Calculated properties

Within r2SCAN, Ba2Cd2Au4ZnCu (C222) (on the lattice of Ba2Cd2Au4ZnAg) is found to have a lowest optical phonon frequency at Γ (imaginary shown as negative) of 15.04 cm^-1.
Within r²SCAN+D4, BiSb4Te2 (P-3m1) is found to have a crystallographic density D_x of 6.91 g/cm3, an energy relative to competing phases of 4 meV per atom and a total DOS at the Fermi energy of 0.04 per eV per atom.
TiNbGaC (P63mc) was studied in r2SCAN, where its modulus of elasticity in shear equals 116 GPa, its elastic modulus (E) equals 285 GPa, its Poisson ratio (ν) equals 0.23, its crystallographic density D_x equals 6.61 g/cm3, its bulk modulus of elasticity equals 173 GPa and its universal anisotropy factor A_U equals 0.06.
HgSe (R3m) was studied in HSE06, where its V/N equals 29.5 Å³/atom. When HgSe (F-43m) is measured, the volume is 28.15 Å³/atom (diffraction).
Within r2SCAN, Li2AgIn (F-43m) is found to have an unscreened plasma frequency of 7.56 eV, a root-mean-square Fermi velocity of 11.2 ×10⁵ m/s and a λ × ρ_0 of 9.78 ×10⁻¹⁶ Ω m².
gammas-Li2FeSiO4 was studied in r²SCAN+U, where its Si a-axis RMS displacement at 298 K equals 0.068 Å, its root-mean-square displacement of silicon atoms along b at 298 K equals 0.070 Å, its u_rms of Si along c at 298 K equals 0.072 Å, its O a-axis RMS displacement at 298 K equals 0.082 Å, its root-mean-square displacement of oxygen atoms along b at 298 K equals 0.089 Å and its u_rms of O along c at 298 K equals 0.086 Å.
Within r2SCAN, Ca3Sc2HfAs6 (C2/m) is found to have an unscreened plasma frequency of 3.25 eV, a root-mean-square Fermi velocity of 5.23 ×10⁵ m/s, a λ × ρ_0 of 25.7 ×10⁻¹⁶ Ω m², a smallest intraband plasma frequency of 2.50 eV, a maximum plasma frequency of 3.57 eV and a ρλ product along the best axis of 21.3 ×10⁻¹⁶ Ω m².
Within r2SCAN, Ni4InSi (Pmc2_1) is found to have a closest Ni–Si contact distance of 2.26 Å and a closest Ni–In contact distance of 2.53 Å.
A sulfur-on-phosphorus substitution in Sr3ScP3 (P2_1/c) (site 4e at 0.38 0.08 0.66) was studied in r²SCAN+rVV10 with HSE06 band edges (remark: further charges may be stable), where its zero-phonon line (ZPL) for hole capture at q = 0 equals 1.98 eV, its relaxation energy for hole capture in charge state 0 equals 0.20 eV, its mean energy of the phonons coupled to hole capture by a centre of charge 0 equals 32 meV, its lower limit of the Huang-Rhys parameter for hole capture at q = 0 equals 6.3, its classical nonradiative hole-trapping barrier (defect charge 0 before capture) equals 4.00 eV and its emission peak energy for radiative hole capture in charge state 0 equals 1.79 eV.
La2NiPdSb2 (P-6m2) was studied in r2SCAN, where its unscreened plasma frequency equals 1.61 eV, its root-mean-square Fermi velocity equals 3.08 ×10⁵ m/s, its λ × ρ_0 equals 73.0 ×10⁻¹⁶ Ω m², its smallest intraband plasma frequency equals 0.80 eV, its maximum plasma frequency equals 1.89 eV and its ρλ product along the best axis equals 55.3 ×10⁻¹⁶ Ω m².
Within r2SCAN, La3RhPd2In3 (P-62m) is found to have a L* value of 75, a CIE 1976 a* coordinate of 0.00, a b* value of 0.00 and a chroma (C*_ab) of 1.
CaZnPF (P4/nmm) was studied in r2SCAN, where its Pugh's ductility index (B/G) equals 1.87, its longitudinal speed of sound equals 5.57 km/s, its sound velocity v_T (shear mode) equals 3.12 km/s, its average elastic wave velocity v_m equals 3.47 km/s, its Debye temperature T_D equals 407 K and its theoretical minimum κ_L equals 1.0 W m⁻¹ K⁻¹.
Within r2SCAN, Fe2Co3 (R-3m) is found to have a Fe magnetic moment of 2.99 μB.
Sc3BO6 (Cmc21) (at 300 K) was studied in r2SCAN, where its κ_ph equals 5.9 W m⁻¹ K⁻¹, its isotopically pure κ_ph equals 6.0 W m⁻¹ K⁻¹, its lattice thermal conductivity at a grain size of 100 nm equals 4.4 W m⁻¹ K⁻¹, its phononic thermal diffusivity equals 2.1 mm²/s, its volumetric specific heat at constant volume equals 2.80 MJ/(m³ K) and its heat-capacity-weighted anharmonic phonon linewidth as a percentage of frequency equals 1.7.
FrTiSe2 (C2/c) was studied in r²SCAN+rVV10, where its abs(m_spin) on Ti (SOC) equals 0.79 μB.
CaWO4 (I41/a) (+0.75% biaxial strain in the (001) plane) was studied in r2SCAN, where its static relative permittivity equals 10.4. In the lab, unstrained CaWO4 (I41/a) shows a static permittivity of 10.7 (powder, microwave permittivity measurement).
NaCl-type GaN was studied in sX-LDA, where its calculated minimum direct energy gap equals 3.625 eV. Experiment gives GaN (P63mc) a band gap of 3.4 eV (bulk).
Within HSE06, Cd2Zn3S2Te3 (R3m) (+1.6% biaxial strain in the (0001) plane) is found to have a lowest optical phonon frequency at Γ (imaginary shown as negative) of 27.03 cm^-1.
Within r²SCAN+U, DyFe3(BO3)4 (P3_121) is found to have a V/N of 9.9 Å³/atom.
Within MS0, GeTeS4 (P2/m) (remark: doubtful: it includes the strain energy of another functional's geometry) is found to have a formation energy from the elements of -0.01 eV/atom.
Within r2SCAN, La2CdRhO6 (P2_1/c) is found to have a calculated smallest direct gap of 0.24 eV.
Th11Ru12C18 (I-43m) was studied in r2SCAN, where its Th 6d orbital occupancy per atom equals 2.5, its band center ε_6d − E_F of occupied Th states equals -3.36 eV, its Th 5f orbital occupancy per atom equals 0.6, its band center ε_5f − E_F of occupied Th states equals -2.28 eV, its Ru 4d orbital occupancy per atom equals 7.0 and its band center ε_4d − E_F of occupied Ru states equals -3.23 eV.
ZnNiScO4 (C2/c) was studied in r²SCAN+U and HSE06, where its static relative permittivity equals 12.2.
Within r²SCAN+U, Nd2CoPtO6 (P2_1/c) (at 300 K) is found to have a median phonon mean free path for heat conduction of 42 nm, a median phonon group velocity (heat-carrying modes) of 2.6 km/s and a median τ of heat-carrying phonons of 16 ps.